Computed values

## In4GaN5 (R-3m)
r²SCAN results
formation energy: 0.06 eV/atom

## In₂O₇Zn₄ (P6₃/mmc, No. 194)
r²SCAN results
formation energy: -1.64 eV/atom

## AlPt₃ (Pm3̄m, No. 221)
rMS-RPBEl results
formation energy: -0.77 eV/atom
experiment: AlPt3 (P4/mbm): formation enthalpy = -280 kJ/mol, or -0.7255 eV/atom (quoted from the de Boer 1988 and Pretorius 1991 compilations)

## BaGe2O4 (Cmmm)
r²SCAN results
formation energy: -1.84 eV/atom

## GeNiPd (Pnma, No. 62)
r²SCAN results
formation energy: -0.41 eV/atom

## Ba₂CuSn₂Zn (P6̄m2, No. 187)
r²SCAN results
formation energy: -0.54 eV/atom

## C₁₆H₁₈Cl₂N₂Pd (P1̄, No. 2)
r2SCAN+rVV10 results
formation energy: -0.12 eV/atom

## Ca₄InLi₂O₈Tl (Cmmm, No. 65)
r2SCAN+rVV10 results
formation energy: -2.44 eV/atom

## HfNScZr₂ (P4/mmm, No. 123)
GGA-PBEsol results
formation energy: -0.78 eV/atom

## WOCl4 (I4)
BLYP results
formation energy: -1.33 eV/atom
experiment: formation enthalpy = -671.1 kJ/mol (298.15 K)

## TlPdPS4 (I4/mcm)
r2SCAN+rVV10 results
formation energy: -0.43 eV/atom

## Ba₃NpO₉Sc₂ (P3̄m1, No. 164)
r²SCAN results
formation energy: -3.48 eV/atom

## SnGe4C7 (P3m1)
HSE results
formation energy: 0.85 eV/atom

## Mg3WO6 (R-3)
r²SCAN results
formation energy: -2.75 eV/atom

## RbLiMgTe2 (I-4m2)
GGA-PBEsol results
formation energy: -1.03 eV/atom

## Ni₃PtW (Cm, No. 8)
PET-OMat-S (machine-learned potential) results
formation energy: -0.19 eV/atom

## FeHf₂Si (I4̄m2, No. 119)
r2SCAN+rVV10 results
remark: doubtful: it includes the strain energy of another functional's geometry
formation energy: -0.45 eV/atom

## Cs₂SSr₂Te₂ (C2/m, No. 12)
DFT-LDA results
remark: doubtful: it includes the strain energy of another functional's geometry
formation energy: -1.43 eV/atom

## PbPd3O8 (Pm)
r²SCAN results
formation energy: -0.54 eV/atom

## CoMg₁₅ (P6̄m2, No. 187)
r²SCAN results
formation energy: 0.06 eV/atom

## ScRu3Au (P-3m1)
r²SCAN results
formation energy: -0.12 eV/atom

## KMoNpO₆ (P3̄1c, No. 163)
r²SCAN results
formation energy: -2.52 eV/atom

## InAuO2 (P63/mmc)
DFT-LDA results
formation energy: -1.25 eV/atom

## A15 RhV₃
r²SCAN results
formation energy: -0.36 eV/atom